hexagonal Sr₃Ru(CN)₃ (P6₃/m), (112̄0) face, N termination above Sr (out of SrC), N, C (out of SrC), Sr and C; r²SCAN; tensile surface stress averaged over directions 0.5 N/m
Y12Ni6Ag (Im-3), (110) surface; r²SCAN (remark: on (110), C next to Y, H to Ni and Y); barrier to splitting adsorbed CH4 in r2SCAN 0.82 eV; barrier to splitting gaseous CH4 in r2SCAN 0.623 eV; energy of CH4's fragments side by side in r2SCAN -1.19 eV; transition-state energy for splitting CH4 in r2SCAN 0.62 eV
cubic Ac₃Sb₂S₂ (I2₁3); r²SCAN; formation energy -1.8 eV/atom
hexagonal Y(O₂)F (P6̄m2); BSE on r2SCAN; linear dichroism of the O K edge 18.71 Mb; depth of the O K edge's first peak under the conduction band by the Bethe-Salpeter equation 4.5 eV
Gd2S3-type Y₂O₃ (Pnma), (001) face, 12.8-Å-thick slab; GGA-PBEsol; computed smallest direct gap 2.626 eV [measured: bulk Y2O3 (bixbyite, Ia-3): band gap = 5.5 eV]
CaMg6In4 (P-6m2), neutral In vacancy (6-fold site), 33-atom cell, from the pure elements; r²SCAN; formation energy 1.0 eV
TaOsSi (Pnma); r²SCAN; magnetic moment 0.0 μB/atom
monoclinic ZrNbTe₄ (C2/m); r²SCAN; shear modulus 17 GPa; Young's modulus 40 GPa
InP, In vacancy defect neighboring a Cd-on-In substitution; HSE (remark: Cd_In–v_In can rearrange into a lower defect); metastable transition level above valence band (-1/-2) 0.91 eV; metastable transition level below conduction band (-1/-2) 0.44 eV; metastable transition level above valence band (-2/-3) 1.08 eV; metastable transition level below conduction band (-2/-3) 0.27 eV
triclinic BiAl₃Te₆ (P1); r2SCAN+rVV10; density 5.34 g/cm³; energy above competing phases 26 meV/atom; cohesive energy 3.32 eV/atom
orthorhombic Sr₃CaSe₄ (Cmmm); r²SCAN; volume 30 Å³/atom
rhombohedral AlSiSe (R3̄m); r²SCAN; shear modulus 19 GPa; Young's modulus 46 GPa
triclinic C₁₇H₁₂ClNO (P1̄); r2SCAN+rVV10; energy above hull 215 meV/atom; cohesive energy 5.33 eV/atom; density 1.47 g/cm³
Y2Si2O7 (P21/m); HSE; computed band gap 6.4 eV
trigonal KLiTiF₆ (P312); r²SCAN; bulk modulus 31 GPa
tetragonal Sr₂Mg₄Sn₃Ge (P4̄m2); r²SCAN; interband ε2 (0.5 eV) 19; interband ε2 (0.75 eV) 10; interband ε2 (1 eV) 6.5; interband ε2 (1.25 eV) 4.8; interband ε2 (1.5 eV) 5.2; interband ε2 (2 eV) 12
monoclinic TiZrSe₂Te₂ (C2/m); rVV10; mean distance from the Ti site to its 6 nearest neighbours 2.749 Å
NbFeSb(110) (F4̄3m)/Pb₂O₃(101̄) (P2₁/c) heterojunction; r2SCAN+rVV10 with HSE06 band edges; valence offset (film less substrate) 1.11 eV; conduction offset (film less substrate) 0.38 eV
hexagonal ZrScB₄ (P6/mmm); r²SCAN; volume 10 Å³/atom
K3(BF4)F2 (Cmc21); r²SCAN; computed band gap 6.5 eV
tetragonal Y₂Cu₄Zn₃Al (P4̄m2); r²SCAN; interband ε2 (0.5 eV) 111; interband ε2 (0.75 eV) 50; interband ε2 (1 eV) 33; interband ε2 (1.25 eV) 17; interband ε2 (1.5 eV) 11; interband ε2 (2 eV) 6.9
rhombohedral Cr(OH)₃ (R3̄); r2SCAN+U; nearest neighbours (O–H) 0.99 Å; nearest neighbours (Cr–O) 1.98 Å
triclinic MnP₃O₉ (P1̄); r2SCAN+U; Curie Weiss temperature -16 K
Mn3ZnS2Te2 (R3m), on the lattice of Cd3ZnS2Te2; HSE; computed band gap 1.0 eV
tetragonal VMo₈ (I4/mmm); PET-OMat-S (machine-learned potential); volume 16 Å³/atom
Ta5Ga2Sn (I4/mcm); r²SCAN; resistivity times mean free path along worst axis 23.1 ×10⁻¹⁶ Ω m²
cubic TiNbVMo (F4̄3m); r²SCAN; electrons per atom (filled shells, Ti 3d) 2.8; band centre from the Fermi level (filled shells, Ti 3d) -1.48 eV; electrons per atom (filled shells, Nb 4d) 4.4; band centre from the Fermi level (filled shells, Nb 4d) -1.96 eV; electrons per atom (filled shells, V 3d) 3.8; band centre from the Fermi level (filled shells, V 3d) -1.46 eV
Ta2NbFe9 (R-3m); r²SCAN; formation energy 0.0 eV/atom
monoclinic HfO₂, F in an interstitial position neighboring a S-on-O substitution; HSE (remark: S_O–F_i can rearrange into a lower defect; the host may rearrange around F_i(0); F_i can rearrange into a lower defect); binding energy (positive if they attract) (S_O(+2) + F_i(0) → S_O–F_i(+2)) 2.46 eV
crystalline IrOs deposited on amorphous Al₂O₃; r²SCAN (remark: a learned potential made the glass; this method failed its lab check); effective work function 5.137 eV
monoclinic CsTlAgCl₃ (P2₁/m); r2SCAN+rVV10; volume 34 Å³/atom
tetragonal InSn₂Bi (P4/mmm); r2SCAN+rVV10; wavelength (dip in reflectance) 580 nm; reflectance (dip in reflectance) 78 %